Computed values

1. Ru1 S1 Sb1 [P21/c], As-for-S substitution (AsS), at the allowed chemical potentials that minimize its formation energy: r²SCAN with HSE06 band edges defect formation enthalpy with the Fermi energy at midgap 0.12 eV
2. quartz (SiO2) [P3221], P = 8 GPa: rVV10 calculated min. direct gap 6.361 eV; vs expt.: SiO2 (P42/mnm) at ambient pressure: optical gap 8.75 eV (single crystal, 290 K, optical absorption threshold)
3. Cu1 Ir1 Sc2 [Fm-3m], neutral Sc vacancy (VSc), calculated in a cell of 32 atoms: DFT-PBEsol density of states within about 0.4 eV of the Fermi energy 0.596 states/eV per atom
4. Ru7 Sc4 Si6 [Im-3m]: DFT-r2SCAN real part of the dielectric function at 633 nm 6.2, ε_2 at 633 nm 22
5. HoNiO3 perovskite [Pnma]: DFT-r2SCAN (remark: 4f moments left out) max. atomic moment 1.32 μB, min(E_non-FM) − E_FM 12 meV per magnetic atom
6. film of CuAu (101) on sinoite-structured Si2N2O (010): r²SCAN+rVV10 interfacial spacing d 1.65 Å
7. P63/mmc Ti3Al(0001) on P-3m1 CaO2H2(0001): r²SCAN+rVV10 (remark: this method failed a lab check: work of separation) W_sep 0.703 J m-2
8. Sc2CoNi3 [R-3m]: DFT-r2SCAN worst-axis ρ_0λ 15.9 ×10⁻¹⁶ Ω m², spin polarisation of the current 29 %
9. amorphous Si91Ti9 oxide: DFT-r2SCAN (remark: a learned potential made the glass) form. energy -2.926 eV atom⁻¹
10. Ca3 Sr1 Te4 [Cmmm], temp. 600 K: r²SCAN+rVV10 Λ_median of heat-carrying phonons 23 nm, κ-weighted median phonon speed 2.0 km s⁻¹, median relaxation time τ of the heat carriers 10 ps
11. orthorhombic LaBO3 (101)/monoclinic TaON (100) junction: r²SCAN+rVV10 W_sep 1.46 J m-2, shortest film–substrate distance 2.08 Å, interfacial dipole -1.70 eV
12. N6 Ta3 Y1 [P21/m], neutral Ta vacancy (VTa), Wyckoff 2e, x = 0.48, y = 0.25, z = 0.33, tantalum-rich growth conditions: DFT-r2SCAN E_form 7.4 eV